{"compound": "SrNiN", "space_group": "Pnma, No. 62", "method": "r²SCAN", "E_f [eV/atom]": -0.65}
{"compound": "Ba3CrSn2O9", "space_group": "C2/m, No. 12", "method": "r²SCAN+U", "bulk modulus [GPa]": 162}
{"compound": "SrLi4P2", "space_group": "R-3m", "method": "r²SCAN", "average volume per atom [Å³/atom]": 17.8}
{"compound": "Ca5As4P4", "space_group": "C2/m, No. 12", "method": "HSE", "Nv*K* for holes (HSE06)": 2.6, "mh* in the lightest direction (HSE06) [m_0]": 0.48, "largest eigenvalue of the HSE06 hole effective mass tensor [m_0]": 2.60, "minimum vertical separation between the two highest valence bands near the VBM (HSE06) [eV]": 0.13, "assured p-type complexity factor at the HSE06 level": 2.6, "assured valence-band density of states effective mass at the HSE06 level [m_0]": 1.31}
{"compound": "Sr2Rh4InSn3", "space_group": "P-4m2", "method": "r²SCAN", "shear modulus of elasticity [GPa]": 29.5, "elastic modulus [GPa]": 80.5, "transverse contraction ratio": 0.36, "crystal density [g/cm³]": 7.92, "incompressibility K [GPa]": 98.0, "universal anisotropy index A^U": 0.28}
{"compound": "NaLa4AuO8", "space_group": "Cmmm", "method": "r²SCAN shifted to the HSE06 gap", "refractive index n (λ → ∞)": 2.05, "ε∞": 4.21, "real refractive index (589 nm)": 2.10, "birefringence Δn at long wavelengths": 0.125, "optical birefringence at 589 nm": 0.139, "Abbe number": 34}
{"compound": "PdCu2Au9", "space_group": "P4/mmm, No. 123", "method": "r²SCAN", "interband contribution to ε2 at 3 eV": 8.8, "interband contribution to ε2 at 5 eV": 4.8}
{"compound": "ScNbGe", "space_group": "P4/nmm, No. 129", "method": "r²SCAN", "E_f [eV/atom]": -0.73}
{"compound": "BaSnO3/YLuO3 heterojunction (substrate: YLuO3(001))", "method": "a dielectric-dependent hybrid + SOC", "VBO (first layer relative to the second layer) [eV]": -1.036, "calculated band gap Eg of the first layer [eV]": 3.351, "calculated band gap Eg of the second layer [eV]": 6.357}
{"compound": "LaNi2Bi2", "space_group": "P4/nmm, No. 129", "method": "r²SCAN", "average volume of lanthanum atoms by Bader partitioning [Å³]": 23.5, "average volume of nickel atoms by Bader partitioning [Å³]": 16.3, "average volume of bismuth atoms by Bader partitioning [Å³]": 27.0}
{"compound": "InGaAl2P4", "space_group": "I-4, No. 82", "system": "neutral phosphorus vacancy, 32-atom supercell", "method": "r²SCAN", "mean outward displacement of first-shell atoms from the defect site [angstrom]": -0.124, "largest atomic shift in the host crystal [angstrom]": 0.779}
{"compound": "Li4HfS4", "space_group": "C2/m, No. 12", "method": "r²SCAN", "average electron effective mass [m_0]": 0.64}
{"compound": "RbTl3I4", "space_group": "Cmmm, No. 65", "system": "neutral rubidium vacancy, 32-atom supercell", "method": "HSE", "calculated widest DOS gap near the Fermi level EF [eV]": 3.051, "calculated HOMO-LUMO gap [eV]": 0.000}
{"compound": "CaPdAl4", "space_group": "Cmcm", "method": "r²SCAN", "volume-normalised absorption cross-section of a small spherical particle in water over 400–700 nm [μm²/μm³]": 14, "volume-normalised absorption cross-section of a small spherical particle in water over 700–1350 nm [μm²/μm³]": 4.5}
{"compound": "BaSr7Ga4Nb4O24", "space_group": "P3m1, No. 156", "method": "PBE0", "calculated minimum direct energy gap [eV]": 5.62, "calculated fundamental gap including spin–orbit effects [eV]": 5.61, "crystal density [g/cm³]": 5.86, "ΔE vs. competing phases [meV/atom]": 43}
{"compound": "Rb4La3SbS8", "space_group": "R-3m", "method": "r²SCAN+rVV10", "lanthanum electric field gradient (Vzz) [×10²¹ V/m²]": 7.47, "EFG asymmetry parameter η at the La site": 0.21, "magnitude of CQ(La) [MHz]": 37.2, "La NQR frequency ν_NQR (highest line) [MHz]": 7.94, "antimony electric field gradient (Vzz) [×10²¹ V/m²]": -2.62, "EFG asymmetry parameter η at the Sb site": 0.00}
{"compound": "Ta7Mo(100)", "space_group": "I4/mmm, No. 139", "system": "film thickness 11.5 Å", "method": "GGA-PBEsol", "work function [eV]": 4.79}
{"compound": "La2PdPt3Ge4", "space_group": "P-4m2, No. 115", "method": "r²SCAN", "ħω_p [eV]": 4.29, "Fermi-surface rms average of vF [×10⁵ m/s]": 5.29, "bulk resistivity × electron mean free path [×10⁻¹⁶ Ω m²]": 14.8, "ωp,min [eV]": 2.07, "maximum Drude plasma frequency [eV]": 5.05, "resistivity–mean free path product along the best axis [×10⁻¹⁶ Ω m²]": 10.8}
{"compound": "RbAmTe2", "space_group": "R-3m", "method": "r²SCAN+rVV10", "E_f [eV/atom]": -1.42}
{"compound": "TiTa2Se4", "space_group": "C2/m, No. 12", "method": "HSE", "calculated Eg [eV]": 0.00}
{"compound": "Ba8SrAu5", "space_group": "C2/m, No. 12", "method": "r²SCAN", "strontium site moment [μ_B]": 0.07}
{"compound": "MgMnSe2", "space_group": "R3m", "system": "at 300 K", "method": "r²SCAN+rVV10", "lattice thermal conductivity (kL) [W/m-K]": 12, "kL (no isotope scattering) [W/m-K]": 13, "lattice thermal conductivity including grain-boundary scattering (100 nm grains) [W/m-K]": 6.0, "lattice thermal diffusivity (D_lat) [mm²/s]": 8.1, "constant-volume volumetric heat capacity ρc_v [MJ/(m³ K)]": 1.52, "heat-capacity-weighted phonon–phonon linewidth in per cent of frequency": 1.1}
{"compound": "HfWN2", "space_group": "P4/mmm, No. 123", "system": "spin-restricted", "method": "r²SCAN", "shear modulus of elasticity [GPa]": 107, "elastic modulus [GPa]": 290}
{"compound": "C18H8N4O2", "space_group": "C2/m, No. 12", "system": "ε_[100] = +2%, uniaxial", "expt.": "unstrained C18H8N4O2 (C2/m): volume = 10.04 Å³/atom (296 K, diffraction)", "method": "r²SCAN+D3(BJ)", "average volume per atom [Å³/atom]": 9.6}
{"compound": "Mg14ZnFeO16", "space_group": "Pmmm, No. 47", "method": "r²SCAN+U", "vibrational Helmholtz energy A_vib at 50 K [meV/atom]": 71, "vibrational Helmholtz energy A_vib at 100 K [meV/atom]": 71, "vibrational Helmholtz energy A_vib at 200 K [meV/atom]": 66, "vibrational Helmholtz energy A_vib at 298 K [meV/atom]": 54, "vibrational Helmholtz energy A_vib at 600 K [meV/atom]": -16, "vibrational Helmholtz energy A_vib at 1000 K [meV/atom]": -166}
{"compound": "Sr2SnS4", "space_group": "Ama2, No. 40", "system": "antimony substitutional on tin", "method": "HSE", "remark": "further charges may be stable", "transition level ε(+/-) measured from the VBM [eV]": 2.27, "transition level ε(+/-) measured down from the CBM [eV]": 1.33}
{"compound": "MoPtAu", "space_group": "Cmmm, No. 65", "method": "r²SCAN+SOC", "average volume per atom [Å³/atom]": 15.9}
{"compound": "LaZn4Ga2", "space_group": "Cmmm, No. 65", "method": "r²SCAN", "lightness (L*)": 83, "CIELAB a*": 2, "CIE 1976 b* coordinate": 0.00, "chroma C*": 2}
{"compound": "Ca3SiO", "space_group": "Imma, No. 74", "system": "(010) plane strained biaxially by -3%", "expt.": "unstrained Ca3SiO (Pnma): volume = 20.98 Å³/atom (diffraction)", "method": "GGA-PBEsol", "average volume per atom [Å³/atom]": 19.3}
{"compound": "Cs2TaCl4F2", "space_group": "C2/m", "method": "r²SCAN+rVV10", "electron density-of-states effective mass [m_0]": 9.9, "conduction-band effective DOS at 300 K [cm⁻³]": 7.8e+20, "CB1–CB2 separation within the CBM spin channel [eV]": 0.01, "hole DOS effective mass [m_0]": 13, "effective valence band density of states (300 K) [cm⁻³]": 1.2e+21}
{"compound": "KCu15Ga16Te32", "space_group": "P-4, No. 81", "method": "HSEsol", "net magnetic moment μ [Bohr magnetons per atom]": 0.00}
{"compound": "YWO4", "space_group": "Cmmm, No. 65", "method": "r²SCAN+U", "average electron effective mass [m_0]": 1.30}